HSE06 + SOC run on O4SiZn2-I, electrons in the conduction band finished: Seebeck coefficient at 900 K (doping 1e+18 per cm³) = -518 μV/K, Seebeck coefficient at 900 K (doping 1e+19 per cm³) = -322 μV/K, Seebeck coefficient at 900 K (doping 1e+20 per cm³) = -143 μV/K
r2SCAN+rVV10 run on C9H12BrN3O4S (space group P-1, no. 2) finished: electrons per atom (filled shells, N 2p) = 3.4, band centre from the valence band top (filled shells, N 2p) = -4.82 eV, electrons per atom (filled shells, S 3p) = 1.4, band centre from the valence band top (filled shells, S 3p) = -8.29 eV, electrons per atom (filled shells, Br 4p) = 5.0, band centre from the valence band top (filled shells, Br 4p) = -2.55 eV
r2SCAN+rVV10 run on AmBr3K (space group Cmcm, no. 63) finished: site moments (Am) = 6.61 μB
DFT-r2SCAN run on Na6SnO5 (space group I4mm) finished: r2SCAN gap without the coupling = 2.45 eV
DFT-r2SCAN run on PtSiTi (space group F-43m, no. 216) (remark: signs depend on the cell's orientation) finished: ions' part of the Pockels coefficient (r41) = -0.48 pm/V
DFT-r2SCAN run on NSiV3 (space group Cmcm, no. 63) finished: density = 5.76 g/cm³, energy above competing phases = 31 meV/atom, cohesive energy = 5.60 eV/atom, states at Fermi level = 0.54 per eV per atom
PET-OMat-S (machine-learned potential) run on orthorhombic Cu2GeSe3 (space group Imm2, no. 44) finished: volume = 22.3 Å³ per atom [experiment: Cu2GeSe3 (Cc): volume = 21.48 Å³/atom (293 K, diffraction)]
r2SCAN+rVV10 run on Zr2I3Br3 (space group P-62m) finished: electron mass (in the ab plane) = 1.1 m_e, electron mass (along c) = 3.3 m_e